Compound  Space group  System  Theory  Remark  Result  measured
W7MoSe16  P-6m2, no. 187  N-on-Se substitution, site 6n at 0.83 0.17 0.13, in the growth that favours it most  r²SCAN+rVV10 with HSE06 band edges  -  formation energy with Fermi level in mid gap 1.03 eV  -
Mg2SiO4  Cmc21  electrons  r²SCAN + SOC  -  Seebeck coefficient at 300 K (doping 1e+18 per cm³) -373 μV/K; Seebeck coefficient at 300 K (doping 1e+19 per cm³) -185 μV/K; Seebeck coefficient at 300 K (doping 1e+20 per cm³) -54 μV/K  -
ZnSiP  Cm  -  r²SCAN+rVV10  -  resistivity times mean free path along worst axis 674 ×10⁻¹⁶ Ω m²  -
ScZn2In  P4/mmm  -  r2SCAN meta-GGA  -  electrons per atom (filled shells, In 5p) 3.0; band centre from the Fermi level (filled shells, In 5p) -2.88 eV  -
BaY2WTe6  Cm  -  r2SCAN meta-GGA  without spin-orbit coupling  calculated band gap 0.00 eV  -
Hg2Cd3SeS4  I-4m2, no. 119  hole-type charge carriers  r²SCAN + SOC  The undoped crystal's own electrons and holes change the coefficient by 10 μV/K or more up to 10¹⁸ per cm³ at 600 K and up to 10¹⁹ at 900 K, and the second set's often at heavier doping and lower temperature too. Those values, of which some even have their sign reversed, hang on the gap, and on giving electrons and holes the same relaxation time. r2SCAN usually makes a gap too narrow  highest power factor over relaxation time (300 K) 11 ×10¹⁰ W/(m K² s); highest power factor over relaxation time (600 K) 24 ×10¹⁰ W/(m K² s); highest power factor over relaxation time (900 K) 37 ×10¹⁰ W/(m K² s)  -
CuAl2(P2O7)2  P2_1/c, no. 14  -  r2SCAN meta-GGA  -  volume 11.9 Å³ per atom  -
SrNiRuAs2  I-4m2, no. 119  -  r2SCAN meta-GGA  -  states at the Fermi level per eV per atom of its element (Sr 4d) 0.46; states at the Fermi level per eV per atom of its element (Ni 3d) 0.65; states at the Fermi level per eV per atom of its element (Ru 4d) 1.04; states at the Fermi level per eV per atom of its element (As 4s) 0.025; states at the Fermi level per eV per atom of its element (As 4p) 0.38  -
MgAl2Se2S2  R-3m, no. 166  -  a hybrid's calculation of manganese's light (HSE06 ΔSCF on r²SCAN+U's structure, scaled to measurement)  -  energy of Mn²⁺'s emission 1.671 eV  -
KLiRuF6  P312, no. 149  -  r2SCAN meta-GGA  -  magnetisation 0.17 T  -
K3FeO2  P4_12_12, no. 92  -  r2SCAN meta-GGA  -  electron mass (in the ab plane) 1.2 m_e; electron mass (along c) 6.9 m_e  -
Ti2Ni2IrPdAl2  P-4m2, no. 115  -  r2SCAN meta-GGA  -  quadrupole coupling size (Pd) 8.60 MHz; highest NQR line (Pd) 2.46 MHz; field gradient Vzz (Al) 0.34 ×10²¹ V/m²; field gradient's asymmetry (Al) 0.92; quadrupole coupling size (Al) 1.20 MHz; highest NQR line (Al) 0.322 MHz  -
Mg2InSbO6  R3, no. 146  hole-type charge carriers  r²SCAN + SOC  -  Seebeck coefficient at 900 K (doping 1e+18 per cm³) 879 μV/K; Seebeck coefficient at 900 K (doping 1e+19 per cm³) 681 μV/K; Seebeck coefficient at 900 K (doping 1e+20 per cm³) 483 μV/K; Seebeck coefficient at 900 K (doping 1e+21 per cm³) 284 μV/K  -
Rb3KCdCl6  R-3c, no. 167  -  r²SCAN+rVV10 shifted to the HSE06 gap  -  refractive index at 589 nm (across c) 1.65; refractive index at 589 nm (along c) 1.66  -
Ir2VIn  P4/mmm, no. 123  -  r2SCAN meta-GGA  -  quadrupole coupling size (In) 102 MHz; highest NQR line (In) 17.1 MHz  -
antifluorite dimagnesium carbide(111) surface  -  12.5 Å film  DFT-LDA  -  surface energy 0.94 J/m²  -
InGa4P4As(11-20) surface  R3m, no. 160  3.9 Å film  DFT (PBEsol)  -  calculated band gap 1.73 eV  -
HfPd8In2  C2/m, no. 12  -  r2SCAN meta-GGA  -  plasma frequency 3.74 eV; rms Fermi velocity 4.40 ×10⁵ m/s; resistivity times mean free path 17.0 ×10⁻¹⁶ Ω m²; lowest plasma frequency 3.53 eV; highest plasma frequency 3.91 eV; resistivity times mean free path along best axis 15.2 ×10⁻¹⁶ Ω m²  -
TiVF6  I4/mmm, no. 139  on the lattice of ZrVF6  r²SCANh  -  calculated band gap 1.37 eV  -
germanium dioxide  Ima2, no. 46  -  r2SCAN meta-GGA  -  bulk modulus 29 GPa  GeO2 (rutile, P42/mnm): bulk modulus = 265 GPa
Mn2TaGa  P4/mmm  -  r2SCAN meta-GGA  -  states at Fermi level with spin-orbit coupling 0.59 per eV per atom  -
Ni5Cu2Zn  I4/mmm, no. 139  -  r2SCAN meta-GGA  -  colour CIELAB (L*) 85; colour CIELAB (a*) -1; colour CIELAB (b*) 7; colour CIELAB (C*) 7  -
Ca2PuO5  C2/c, no. 15  -  r²SCAN+U  -  sizes of spin moments (with spin-orbit coupling, Pu) 1.82 μB  -
Cs2Nb3O5Cl7  C2/c  at 300 K  r²SCAN+rVV10  -  lattice thermal conductivity within one 100 nm grain (a) 0.49 W/(m K); lattice thermal conductivity within one 100 nm grain (b) 0.83 W/(m K); lattice thermal conductivity within one 100 nm grain (c) 0.94 W/(m K)  -